Calculated properties

NaCrSe2 (R-3m) by r2SCAN+rVV10 (remark: the magnetic order is undecided) => maximum local moment m_max 2.96 μB, magnetisation μ0M 0.43 T, FM stabilisation energy against the most favourable competing order 0.1 meV per magnetic atom [measured: ordered moment 2.36 μB (for Cr, powder neutron diffraction), saturation moment per atom 0.75 μB (single crystal, in a saturating field, 2 K, SQUID magnetometry)]
CuBr (Fddd) by DFT-r2SCAN => total magnetic moment per atom 0.0 Bohr magnetons per atom
cooperite (PtS), under biaxial strain of -2% in the (001) plane by GFN1-xTB (tight binding) (remark: doubtful: it relaxed to a cell whose proportions differ from the given one's by over 8%) => V/N 18 Å^3/atom [measured: unstrained PtS (P42/mmc): volume 18.36 Å³/atom (diffraction)]
TaMo (Pm-3m), same cell size and shape as WMo by revPBE (remark: without LO-TO splitting) => top zone-centre optical mode 242 1/cm
HfCl3 (Pmmn) by r2SCAN+rVV10 => mass density 4.59 g cm⁻³, E_compound − E_competing phases 40 meV per atom
NiRuAl2 (P4/mmm) by DFT-PBEsol => formation enthalpy -0.7 eV per atom
Ba2CaCl6 (P21/c) by DFT-HSE06 => theoretical smallest direct band-gap energy Eg,dir 6.84 eV
U2ReOs2 (Immm) by the learned potential PET-OMATPES, at its own relaxed structure and not DFT's => V0 (MLIP-relaxed structure) 18.78 Å^3/atom, MLIP formation energy (MLIP-relaxed structures) 0.016 eV per atom, energy relative to competing phases from a machine-learning potential at its own optimized geometries 177 meV per atom
Ga2InAs2Sb (I-4m2) by DFT-r2SCAN => V/N 27 Å^3/atom
Co3F10 (P-1) by r2SCAN+U => theoretical smallest direct band-gap energy Eg,dir 1.17 eV
GaBAs2 (R3m), under biaxial strain of -1.5% in the (0001) plane by MACE-MPA-0+D3(BJ) (machine-learned potential) => V/N 18 Å^3/atom
NaPdGe (I-42m) by DFT-r2SCAN => V/N 20 Å^3/atom
PdNi (R-3m), Al_Ni, 25% Al substitution by DFT (LDA) => net spin magnetization integrated over the cell 1.486 μB, maximum spin magnetic moment on a single atom 0.398 μB
Sr3EuRhO6 (R-3c) by DFT-r2SCAN => maximum local moment m_max 6.05 μB, magnetisation μ0M 0.00 T, FM stabilisation energy against the most favourable competing order -3 meV per magnetic atom
CdTe, under biaxial strain of +1.5% in the (001) plane by DFT (LDA) => average electron effective mass 0.05 m0 [measured: unstrained CdTe (F-43m): electron mass 0.092 m_e (bare mass, polaron effect removed, cyclotron resonance)]
HgBeGeSe4 (I-4) by r2SCAN+rVV10 => V/N 24 Å^3/atom
NH4NO2 (Imm2) by HSE06+D3 => theoretical band gap Eg 4.4 eV
rock-salt ScS, under biaxial strain of +1% in the (111) plane by DFT-r2SCAN => ρλ figure of merit for basal-plane transport 8.860 10⁻¹⁶ Ω m², ρλ along the c-axis 8.845 10⁻¹⁶ Ω m², strain-induced change in total energy 1.862 meV per atom, mean biaxial stress (tension positive) 1.597 GPa
CaLaSb (I4/mmm) by r2SCAN+rVV10 => mass density 5.23 g cm⁻³, cohesive energy Ec 4.15 eV per atom
Hf2NbB4N (P63/mmc) by DFT-r2SCAN => mass density 10.46 g cm⁻³, E_compound − E_competing phases 18 meV per atom, cohesive energy Ec 7.25 eV per atom, density of states at the Fermi level 0.11 per eV per atom
CoPd3Be4 (P4/mmm) by DFT-r2SCAN => formation enthalpy -0.5 eV per atom
otavite (CdCO3) by DFT-HSE06 => theoretical smallest direct band-gap energy Eg,dir 5.63 eV
rock-salt RbCl (Fm-3m) by DFT-PBEsol => Poisson's ratio (Voigt–Reuss–Hill average) 0.283, vL (polycrystal) 3.118 km s⁻¹, transverse acoustic velocity vT in polycrystalline form 1.714 km s⁻¹, elastic-constant Debye temperature TD 173.8 K [measured: Poisson's ratio 0.299 (rock salt, 298 K, Hill average from single-crystal stiffnesses, ultrasonic pulse), longitudinal speed of sound 3.07 km/s (rock salt, 298 K, Hill average from single-crystal stiffnesses, ultrasonic pulse), transverse speed of sound 1.65 km/s (rock salt, 300 K, Hill average of single-crystal elastic constants, resonance), Debye temperature 169 K (from elastic constants at 4.2 K)]
TaRe (Pm-3m) by DFT-PBE => G 147 GPa, Young's modulus E 375 GPa